With r2SCAN meta-GGA, we obtain for KBa2Zn3F12 (R-3m) a magnetization of 0.044 T and a DOS spin polarization at E_F of -100 %.
With r2SCAN meta-GGA, we obtain for La8Ni2C (C2/m) a magnetization of 0.036 T and a DOS spin polarization at E_F of -1 %.
With r²SCAN+rVV10, we obtain for CeAmPo6 (Amm2) a magnetization of 0.29 T and a DOS spin polarization at E_F of 62 %.
With r²SCAN+U, we obtain for CeIn2GaI6 (R3) a magnetization of 0.025 T.
Calculations on Eu3SnI8 (R-3m) with r²SCAN+rVV10 yield a magnetization of 0.48 T.
With r2SCAN meta-GGA, we obtain for Cs2KSnF8 (P2/m) a magnetization of 0.046 T.
With r2SCAN meta-GGA, we obtain for NaTlPuF6 (P-31c) a magnetization of 0.26 T.
Calculations on C26H22Cu3N8O10 (P-1) with r²SCAN+rVV10 yield a magnetization of 0.018 T.
Calculations on Pu3HfO7 (Cmcm) with r2SCAN meta-GGA yield a magnetization of 1.05 T and a DOS spin polarization at E_F of 100 %.
With r²SCAN+rVV10, we obtain for In2PaBr4Cl2 (C2/m) a magnetization of 0.039 T.
Calculations on Sc2Ti2C3 (C2/m) with r2SCAN meta-GGA yield a magnetization of 0.037 T and a DOS spin polarization at E_F of -52 %.
Calculations on CrRh9Ir2 (P4/mmm) with r2SCAN meta-GGA yield a magnetization of 0.092 T and a DOS spin polarization at E_F of 5 %.
With r²SCAN+U, we obtain for K2RhNp3O12 (P1) a magnetization of 0.073 T.
With r2SCAN meta-GGA, we obtain for EuAuGe (Imm2) a magnetization of 1.24 T and a DOS spin polarization at E_F of 76 %.
Calculations on Sc2Zn3Ga (Pmm2) with r2SCAN meta-GGA yield a magnetization of 0.064 T and a DOS spin polarization at E_F of 12 %.
Calculations on Ag3CrS4 (Pmn21) with r2SCAN meta-GGA yield a magnetization of 0.067 T and a DOS spin polarization at E_F of 100 %.
In experiments on Pd2MnSb (Fm-3m), the saturation moment per atom is 1.1 μB (powder). With r2SCAN meta-GGA, we obtain for Heusler Pd2MnSb (Fm-3m) a magnetization of 0.78 T and a DOS spin polarization at E_F of -8 %.
With r2SCAN meta-GGA, we obtain for CoPd6Cu (C2/m) a magnetization of 0.38 T and a DOS spin polarization at E_F of -60 %.
With r²SCAN+rVV10, we obtain for C24H36CoN2O8 (P1) a magnetization of 0.057 T.
With r²SCAN+U, we obtain for Bi6NpO12 (R-3) a magnetization of 0.038 T.
With r2SCAN meta-GGA, we obtain for Co8Cu (I4/mmm) a magnetization of 1.75 T and a DOS spin polarization at E_F of -60 %.
Calculations on Sc4Co3Au (P4/mmm) with r2SCAN meta-GGA yield a magnetization of 0.18 T and a DOS spin polarization at E_F of 48 %.
With r²SCAN+rVV10, we obtain for CsHgRuBr6 (C2) a magnetization of 0.035 T.
With r2SCAN meta-GGA, we obtain for HfAgAu (P4/mmm) a magnetization of 0.021 T and a DOS spin polarization at E_F of 18 %.
Calculations on Ce3BiTe2 (P-3m1) with r²SCAN+rVV10 yield a magnetization of 0.06 T, a Fermi-level spin polarization magnitude of 11 % and a ferromagnetic stabilization energy relative to the lowest competing magnetic order of -11 meV per magnetic atom.
Calculations on FrMoCl6 (C2/c) with r²SCAN+U+rVV10 yield a magnetization of 0.051 T.
With r2SCAN meta-GGA, we obtain for BiGaTi2S6 (P21/m) a magnetization of 0.11 T and a DOS spin polarization at E_F of 100 %.
With r2SCAN meta-GGA, we obtain for LaNi4Au (F-43m) a magnetization of 0.20 T and a DOS spin polarization at E_F of -72 %.
With r2SCAN meta-GGA, we obtain for Ca3Ni8Pd (R-3m) a magnetization of 0.21 T and a DOS spin polarization at E_F of -50 %.
With r2SCAN meta-GGA, we obtain for Ti5In3 (Cmmm) a magnetization of 0.44 T and a DOS spin polarization at E_F of 7 %.
Calculations on Tl3MnHf2Se6 (C2/m) with r²SCAN+rVV10 yield a magnetization of 0.18 T and a DOS spin polarization at E_F of -13 %.
With r2SCAN meta-GGA, we obtain for Ag2RhF6 (P21/c) a magnetization of 0.083 T and a DOS spin polarization at E_F of -99 %.